Computed values

When K2La4Al3Ta2WO18 (space group P-3, no. 147) is calculated with DFT-HSE06, the formation energy from the elements is -3.03 eV per atom.
We ran DFT-r2SCAN on Rb2TlPaF8 (space group I-4m2, no. 119) and found that its formation energy from the elements is -3.45 eV per atom.
We ran DFT-r2SCAN on PdPtGa (space group Pnma, no. 62) and found that its spectral reflectance R(λ) at 450 nm is 51 %, its spectral reflectance R(λ) at 550 nm is 60 %, its spectral reflectance R(λ) at 633 nm is 63 % and its spectral reflectance R(λ) at 650 nm is 64 %.
When the O 1s XPS peak of Al2Mo3O12 (space group Pbcn, no. 60) is calculated with DFT-HSE06, the binding energy E_B (E_VBM = 0) is 526.97 eV.
We ran DFT-r2SCAN on ordered Mn3Ge0.5Si0.5 (space group P4/mmm, no. 123) and found that its formation energy from the elements is -0.22 eV per atom.
We ran r2SCAN+rVV10 on C8H12O5 (space group P-1, no. 2) and found that its E_hull is 312 meV per atom, its E_coh is 4.51 eV per atom and its mass density is 1.49 g/cc.
We ran DFT-r2SCAN on Ca2MgSe3 (space group Immm, no. 71) and found that its bulk/shear modulus ratio is 1.51, its longitudinal wave speed c_L is 5.18 km/s, its shear-wave speed c_s is 3.07 km/s, its average sound velocity is 3.40 km/s, its θ_D is 350 K and its lower limit of lattice thermal conductivity is 0.75 W/(m·K).
Measurements on Ca3SnO (Pm-3m) find a volume of 22.59 Å³/atom (diffraction). We ran optB88-vdW on antiperovskite Ca3SnO (space group Pm-3m) and found that its cell volume per atom is 22.3 Å^3/atom.
When Bi6TeO12 (space group R-3, no. 148) is calculated with DFT-r2SCAN, the cell volume per atom is 15.7 Å^3/atom.
When In3(BF4)F2 (space group Cmcm, no. 63) is calculated with r2SCAN+rVV10 shifted to the HSE06 gap, the refractive index n (λ → ∞) is 1.96, the high-frequency dielectric constant ε_∞ is 3.85, the refractive index n (λ = 589 nm) is 2.12, the long-wavelength Δn is 0.287, the birefringence (λ = 589 nm) is 0.445 and the ν_d is 7.0.
When SrCaIr2Fe2Ge4 (space group C222, no. 21) is calculated with DFT-HSE06, the cell volume per atom is 18.4 Å^3/atom.
We ran DFT-HSE06 on a random alloy of In0.369Ga0.631P (space group F-43m) and found that its conduction band edge near k = (0.85, 0, 0) relative to the VBM is 2.30 eV, its band gap from the valence band maximum to the conduction band edge at L is 2.35 eV and its conduction band edge near k = (0.39, 0.39, 0.39) relative to the VBM is 2.41 eV.
When FeRhPt2 (space group P4/mmm, no. 123) is calculated with DFT-r2SCAN, the Fe atomic magnetic moment μ(Fe) is 3.50 μB, the Rh atomic magnetic moment μ(Rh) is 0.67 μB and the Pt atomic magnetic moment μ(Pt) is 0.34 μB.
When L1₂-ordered Pt3Ag ([001] axis strained by +1.6%, remaining dimensions unchanged) is calculated with DFT-HSE06, the softest optical mode frequency at q = 0 (negative if unstable) is 118.7 cm⁻¹.
We ran DFT-r2SCAN on BaAl2(P2O7)2 (space group P-1, no. 2) and found that its compression modulus is 70 GPa.
We ran Boltzmann equation in r2SCAN on ZnBe2Te3 (space group Cc) and found that its off-diagonal share of the lattice thermal conductivity at 300 K from r2SCAN Boltzmann transport is 0.59 %, its max-to-min anisotropy ratio of the phonon thermal conductivity at 300 K from r²SCAN BTE calculations is 1.16, its κ_lat along the lowest-conductivity axis (T = 300 K, BTE, r²SCAN) is 16.04 W/(m·K), its average relative linewidth ⟨Γ/ω⟩ at 300 K from the r2SCAN phonon Boltzmann equation is 0.53 % and its mean phonon thermal conductivity at 300 K calculated with the r2SCAN functional is 17.4 W/(m·K).
We ran PET-OMAD-S (machine-learned potential) on In3Ga2AsSb4 (space group R3m) (-0.75% uniaxial strain along [0001]) and found that its softest optical mode frequency at q = 0 (negative if unstable) is 25.95 cm⁻¹.
When Pb3Sn3Se2Te4 (space group C2/m, no. 12) ((010) biaxial strain, ε_∥ = +3%, ε_⊥ = 0) is calculated with DFT-r2SCAN, the softest optical mode frequency at q = 0 (negative if unstable) is -51.61 cm⁻¹.
We ran DFT-HSE06 on Ba2WO5 (100) (space group Pnma, no. 62) (top layer BaO2 (out of BaWO2), then O, W (out of BaWO2) and BaO, from the bulk band edges) and found that its VBM depth below vacuum is 5.85 eV.
When ZrP2 (space group Pnma, no. 62) is calculated with DFT-r2SCAN, the worst-axis ρ_0λ is 96.8 ×10⁻¹⁶ Ω m².
When CaAu2SiTe4 (space group I222, no. 23) is calculated with r2SCAN+rVV10, the valence-band density-of-states effective mass is 1.2 m0, the effective density of states in the valence band at 300 K is 3.2e+19 per cm³ and the energy offset between the first and second valence bands is 0.29 eV.
When Cr3Ni12Al (space group P4/mmm) is calculated with DFT-r2SCAN, the compression modulus is 195 GPa.
We ran DFT-HSE06 on the (001) surface of CsSmZnTe3 (space group Cmcm) (ending in half a plane of CsZnTe over Te, from the bulk band edges) (remark: 4f levels left out) and found that its surface EA is 2.77 eV.
When Ba2YTaO6 (space group Fm-3m) is calculated with DFT-r2SCAN, the E_hull is 0.0 meV per atom, the E_coh is 6.80 eV per atom, the mass density is 7.03 g/cc and the formation energy per atom including spin-orbit coupling is -3.475 eV per atom.